Measured properties

Q: What cell volume V has been measured for BiCuSeO (P4/nmm, 8 atoms per cell, powder XRD)?
A: 137.7 Å³, or 17.21 Å³ per atom.

Task: give the experimental result for Ca2Os2O7 (Imma, Z = 4, diffraction).
Answer: cell volume V 537.8 Å³, or 12.22 Å³ per atom

Q: What cell volume V has been measured for ZrSe2 (P-3m1, Z = 1)?
A: 75.48 Å³, or 25.16 Å³ per atom.

Q: What cell volume V has been measured for LuAuSn (F-43m, 12 atoms per cell, X-ray diffraction)?
A: 283 Å³, or 23.58 Å³ per atom.